Computed values

MACE-MPA-0 (machine-learned potential) predicts that rock-salt ScN has a volume per atom of 12 Å^3/atom. Measurements on ScN (Fm-3m) find a volume of 10.94 Å³/atom (diffraction).

PET-OMAD-S (machine-learned potential) gives tetragonal HfTaCN (No. 123) a volume per atom of 11 Å^3/atom.

optB86b-vdW gives rhombohedral BaTeO₃ (No. 160) a volume per atom of 17 Å^3/atom. Measurements on BaTeO3 (P21/m) find a volume of 18.76 Å³/atom (diffraction).

PBEsol gives Na3As-type Na₃Sb ((0001) biaxial strain, ε = -1%) a volume per atom of 28 Å^3/atom. In experiments on unstrained Na3Sb (P63/mmc), the volume is 29.48 Å³/atom (diffraction).

PET-MAD-S 1.6+D3(BJ) (machine-learned potential) gives β-Li₃N (No. 194) (under uniaxial strain of +3% in the [11̄00] direction) a volume per atom of 8 Å^3/atom. Measurements on unstrained Li3N (P6/mmm) find a volume of 11.36 Å³/atom (diffraction).

PBEsol gives hexagonal WHfC₂ (No. 187) a volume per atom of 13 Å^3/atom.

r2SCAN+rVV10 gives KInWO4 (C2/m) a volume per atom of 19 Å^3/atom.

PBEsol gives MoP (P-6m2) a volume per atom of 14 Å^3/atom. Experiment gives it a volume of 14.35 Å³/atom (diffraction).

LDA predicts that cubic Zn₄S₃O (No. 215) has a volume per atom of 17 Å^3/atom.

HSE06 gives cubic Ag₃TaTe₄ (No. 215) a volume per atom of 35 Å^3/atom.

r2SCAN+rVV10 gives trigonal AgTaSi₂Se₆ (No. 163) a volume per atom of 24 Å^3/atom.

r2SCAN+rVV10 predicts that AgCd2NbF6 (P-31m) has a volume per atom of 15 Å^3/atom.

r2SCAN+rVV10 gives LaYS3 (Cmc21) a volume per atom of 24 Å^3/atom.

PBE predicts that trigonal Ba₂OsH₆ (No. 164) has a volume per atom of 14 Å^3/atom.

PBEsol gives rhombohedral Ta₂Mo₃ (No. 166) a volume per atom of 16 Å^3/atom.

PBEsol predicts that antifluorite Be2B (Fm-3m) has a volume per atom of 8 Å^3/atom. Experimentally, Be2B (Fm-3m) has a volume of 8.49 Å³/atom (diffraction).

PET-OMAD-S (machine-learned potential) predicts that OsAl2 (I4/mmm) has a volume per atom of 14 Å^3/atom.

PBE predicts that 1H-CaAlSi (P-6m2) has a volume per atom of 22 Å^3/atom.

r²SCAN predicts that ZrHfCN (P4/mmm) has a volume per atom of 12 Å^3/atom.

HSE06 predicts that monoclinic LaMoBO₆ (No. 4) has a volume per atom of 13 Å^3/atom. In experiments on LaMoBO6 (P21/c), the volume is 12.84 Å³/atom (173 K, diffraction).

r²SCAN predicts that NbRuAs (F-43m) has a volume per atom of 17 Å^3/atom.

PBE predicts that tetragonal Ru₂GeHf (No. 123) has a volume per atom of 16 Å^3/atom.

PBEsol gives LuRh3B (Pm-3m) a volume per atom of 14 Å^3/atom. In experiments on it, the volume is 13.99 Å³/atom (diffraction).

PBEsol predicts that hexagonal LaGa₂ (No. 191) has a volume per atom of 23 Å^3/atom. As measured, LaGa2 (P6/mmm) has a volume of 23.79 Å³/atom (diffraction).